CaCuGe2O6 [P21/c] was studied in DFT-r2SCAN, where its phonon contribution to the Helmholtz free energy (T = 50 K) equals 70 meV atom⁻¹, its phonon contribution to the Helmholtz free energy (T = 100 K) equals 69 meV atom⁻¹, its phonon contribution to the Helmholtz free energy (T = 200 K) equals 60 meV atom⁻¹, its phonon contribution to the Helmholtz free energy (T = 298 K) equals 44 meV atom⁻¹, its phonon contribution to the Helmholtz free energy (T = 600 K) equals -40 meV atom⁻¹ and its phonon contribution to the Helmholtz free energy (T = 1000 K) equals -206 meV atom⁻¹. Within DFT-PBEsol, cubic BiNa3S4 [I-43m] is found to have a mh* (harmonic average over directions) of 0.918 m0, a C11 of 43.08 GPa, a C12 of 14.99 GPa and a C44 of -3.70 GPa. amorphous Ge–As–Te–Se (18 at.% Ge, 39 at.% As, 28 at.% Te and 15 at.% Se) was studied in r²SCAN with HSE06's shift (remark: a learned potential made the glass; this method failed a lab check: Tauc gap, between like materials), where its calculated Tauc gap energy ET equals 0.906 eV. a MgSc2S4(110)/GeSe(001) stack was studied in r²SCAN+rVV10, where its work of separation equals 0.51 J/m2, its shortest distance across the interface equals 2.26 Å and its interface dipole potential step ΔV equals 0.29 eV. Within r²SCAN+rVV10, rhombohedral IrPd3Se8 [R-3m] is found to have a plasma energy ħω_p of 2.20 eV, an RMS Fermi velocity of 3.39 ×10⁵ m/s, a bulk resistivity × electron mean free path of 38.1 ×10⁻¹⁶ Ω m², a minimum unscreened plasma frequency of 1.57 eV, a ħω_p (max) of 2.46 eV and a product of resistivity and electron mean free path along the most favourable axis of 31.1 ×10⁻¹⁶ Ω m². Within r²SCAN+rVV10, a Ti3B4(001)/Sr2Ru3O10(110) stack is found to have a work of separation of 5.43 J/m2, a shortest distance across the interface of 1.49 Å and a work function difference (film minus the substrate) of -1.49 eV. Within OFR2, InGaN2 [P-3m1] (on the lattice of InAlN2) is found to have a mh* (harmonic average over directions) of 0.610 m0. orthorhombic Ca3SeC3 [Cmmm] (uniaxially strained by +1% along [010]) was studied in DFT-HSE06, where its lowest zone-centre optic mode frequency (negative when imaginary) equals 56.43 cm^-1. Within r²SCAN+U, SrAgCoF6 [P42nm] is found to have a net magnetization of 0.00 Bohr magnetons per atom. Within r²SCAN+rVV10, amorphous Al0.46Zr0.38Hf0.16Ox (remark: a learned potential made the glass) is found to have a density ρ of 5.41 g/cm^3. Experiment gives In0.2Al0.8N (alloy, P63mc) a band gap of 4.24 eV (film, along c, 300 K, spectroscopic ellipsometry). Within MS0, tetragonal ordered In0.2Al0.8N [I4/m] is found to have a calculated energy band gap of 4.03 eV. monoclinic AlY6Te5 [C2/m] was studied in r²SCAN+rVV10, where its electron occupation of the 4d subshell per yttrium atom equals 2.1, its barycentre of the filled part of the Y 4d band referenced to the Fermi energy equals -2.97 eV, its electron occupation of the 3p subshell per aluminum atom equals 2.6, its barycentre of the filled part of the Al 3p band referenced to the Fermi energy equals -1.39 eV, its electron occupation of the 5s subshell per tellurium atom equals 1.6 and its barycentre of the filled part of the Te 5s band referenced to the Fermi energy equals -12.65 eV.